DFT results

Compound, Space group, System, Method, V/N [Å³ per atom], experiment
K5AuI4, I4/mmm, -, DFT (PBEsol), 41.8, -
BaAg2GaSe4, I-42m, -, PET-OMAD-S (machine-learned potential), 25.1, -
AlPt2In, Pmm2, -, HSE06 hybrid DFT, 18.4, -
Zr3S2Se4, P3m1, -, rVV10, 25.0, -
Sr2ZnO2(SeO4), P2_12_12_1, -, r2SCAN meta-GGA, 16.0, -
Ti2CoP, P2_1/m, -, r2SCAN meta-GGA, 13.8, -
NdZn2, Imma, -, r2SCAN meta-GGA, 21.1, volume 21.44 Å³/atom (diffraction)
Sc3Sb2Te, Immm, -, r²SCAN+rVV10, 25.2, -
LuSc3O6, I212121, -, r2SCAN meta-GGA, 12.4, -
LaCu3Se3, R-3, -, r2SCAN meta-GGA, 21.2, -
RhPt3Cu2, P4/mmm, -, r2SCAN meta-GGA, 13.9, -
MoNbV4, F-43m, -, r2SCAN meta-GGA, 14.6, -
Hf2N2S, P-3m1, +1.5% uniaxial deformation along [0001], DFT (PBEsol), 14.1, -
KTh2Se6, Immm, -, r²SCAN+rVV10, 28.4, -
BaInBi, Pnma, -, r²SCAN+rVV10, 37.5, -
NbPt, Pmma, -, r2SCAN meta-GGA, 16.2, -
AlSiO2N, Cc, -, r2SCAN meta-GGA, 12.6, -
BeHgGe2As4, I-4, -, HSE06 hybrid DFT, 22.4, -
Zr2AuC, P63/mmc, -, DFT-LDA, 16.2, -
CaMgO4, R-3, P-1 order with 50% unlike pairs, MACE-MPA-0 (machine-learned potential), 11.6, -
Co4Ga3Ge, P4/mmm, +1% uniaxial deformation along [110], r²SCAN+rVV10, 11.6, -
ordered In0.75Al0.25P0.75Sb0.25, R3m, -, HSE06 hybrid DFT, 26.5, -
Ta4CN, P312, -, r²SCAN+rVV10, 13.4, -
ZrRh3B, Pm-3m, -, r2SCAN meta-GGA, 13.9, -